Computed values

Measurements on TeO2 (P41212) find a formation enthalpy of -77.58 kcal/mol (291 K). tellurium dioxide (P21/c, no. 14) was studied in rev-vdW-DF2, where its formation energy from the elements equals -1.10 eV per atom.
Within PBEsol, quasi-harmonic to first order, Ti2ScB6 (P6/mmm, no. 191) is found to have an orientationally averaged linear TEC α at T = 300 K (GGA-PBEsol) of 5.1 ppm/K, a linear thermal expansivity α averaged from 300 K to 1000 K using the PBEsol functional of 7.2 ppm/K and a Grüneisen γ (PBEsol, 300 K) of 1.27.
As in Al8Ga28N36 was studied in HSE06 with charge correction, and PBE+U band edges corrected to HSE06, where its transition level referenced to the VBM equals 0.7011 eV.
Within DFT-LDA, D022 tantalum trialuminide is found to have a density of states within about 0.2 eV of the Fermi energy of 0.149 states/eV per atom.
AgPtH (P63mc, no. 186) was studied in r2SCAN meta-GGA, where its magnetization M equals 0.00 Bohr magnetons per atom.
rhombohedral germanium selenide was studied in r2SCAN+rVV10, where its max(me*, mh*) over all directions equals 0.34 mₑ.
Within r2SCAN meta-GGA, Co2ThSi2 (I4/mmm, no. 139) is found to have a maximum on-site magnetic moment of 0.82 μB, a magnetization of 0.22 T and an unsigned degree of spin polarisation at EF of 12 %.
Within r2SCAN meta-GGA, the (110) surface of CoPd (Pmmm) (8.5 Å film) (remark: doubtful: it includes the strain energy of another functional's geometry) is found to have a surface formation energy of 1.65 J/m2.
When SnF2 (monoclinic, C2/c) is measured, the formation enthalpy is -649 kJ/mol. stannous fluoride (Pbcn, no. 60) was studied in r2SCAN meta-GGA, where its formation energy from the elements equals -2.41 eV per atom.
L12 In3Sc (with the lattice vectors of YIn3) was studied in GGA-PBEsol, where its frequency of the lowest Γ-point optical mode (negative values denote imaginary frequencies) equals 79.21 cm^-1.
Within r2SCAN meta-GGA, ReScK2O6 (P4mm, no. 99) is found to have a density of 5.12 g cm⁻³, an E_hull (compound itself excluded from the hull) of 71 meV per atom and an E_coh of 5.44 eV per atom.
BaSbO3Se (R-3) was studied in r2SCAN meta-GGA, where its density equals 4.85 g cm⁻³, its E_hull (compound itself excluded from the hull) equals 45 meV per atom and its E_coh equals 4.52 eV per atom.
NaFePO5 (P1) (transition: Curie) was studied in r2SCAN+U fit to orders, where its θCW (fit to energies of magnetic configurations) equals -147 K.
Zn2MgO3 (I4/mmm, no. 139) (uniaxial [001] strain of -2.25%, laterally clamped) was studied in GGA-PBEsol, where its E(ε) − E(0) equals 5.408 meV per atom.
germanium triphosphide (R-3m, no. 166) was studied in WC, where its formation energy from the elements equals -0.05 eV per atom.
HgRb2Se2 (Pbam, no. 55) was studied in r2SCAN+rVV10, where its formation energy from the elements equals -1.00 eV per atom.
Within r2SCAN meta-GGA, VMg2B6 (R-3m, no. 166) is found to have a formation energy from the elements of -0.33 eV per atom.
Within HSE06 hybrid DFT, CuBaAs (P63/mmc, no. 194) is found to have a formation energy from the elements of -0.91 eV per atom.
Within PET-OMat-S (machine-learned potential), a (11-20)-oriented surface of AgCo (R-3m, no. 166) (4.1-Å-thick slab) is found to have a surface formation energy of 1.21 J/m2.
O substituting for N (site 4 of 4) in Mg2GeSiN4 (P21) (1 in 16) was studied in GGA-PBEsol, where its substitution energy equals -0.44 eV.
SbTeI (C2/m) was studied in r2SCAN+rVV10, where its static relative permittivity equals 43.1.
Within r2SCAN+rVV10, Au2RbIBr6 (P1, no. 1) is found to have a magnetization M of 0.00 Bohr magnetons per atom.
Within r2SCAN+rVV10, AlNa2BS4 (I-4, no. 82) is found to have a frequency of the softest optical mode at the Brillouin-zone center of 81 cm^-1, a max. Gamma-point phonon frequency (incl. LO/TO splitting) of 665 cm^-1 and a mean polar phonon frequency of 112 cm^-1.
In the lab, VAs (Pnma) shows a resistivity of 473 μΩ cm (powder, 300 K, four-lead). vanadium arsenide (P63/mmc, no. 194) was studied in r2SCAN meta-GGA, where its electrical resistivity at 300 K equals 38.7 uOhm cm.
NbSiC2 (P63mc, no. 186) was studied in GGA-PBEsol, where its V/N equals 12.1 Å3/atom.
antifluorite lithium sulfide (Fm-3m, no. 225) (biaxially strained by -1.2% in the (111) plane) was studied in GW (G₀W₀@PBE), where its computed E_gap equals 4.96 eV.
Zn4Te3S (P-43m, no. 215) was studied in GGA-PBEsol, where its V/N equals 25.6 Å3/atom.
FeLiSi2O6 (Cc, no. 9) was studied in r2SCAN+U, where its formation energy from the elements equals -2.56 eV per atom.
Within r2SCAN+rVV10, KTlMnCl6 (Pc) is found to have a density of 3.61 g cm⁻³, an E_hull (compound itself excluded from the hull) of 88 meV per atom and an E_coh of 3.08 eV per atom.
Bi3Mg2Na6Sb4 (P4/nmm, no. 129) was studied in r2SCAN meta-GGA, where its magnetization M equals 0.00 Bohr magnetons per atom.
Within r2SCAN meta-GGA, CdAuHf (P-62m, no. 189) is found to have a maximum on-site magnetic moment of 0.20 μB, a magnetization of 0.08 T, an unsigned degree of spin polarisation at EF of 41 % and an energy of the lowest non-ferromagnetic order relative to the ferromagnetic state of 6 meV per magnetic atom.
Within r2SCAN meta-GGA, ZrIBr (Pnma, no. 62) is found to have an electron density-of-states effective mass of 6.53 mₑ, a m*e along the lightest axis of 0.39 mₑ, an electron effective mass in the heaviest direction of 20 mₑ, a CB to CB+1 separation ΔE at the CBM k-point of 0.11 eV, a density of states effective mass of holes mdh of 1.51 mₑ and a hole effective mass in the lightest direction of 0.85 mₑ.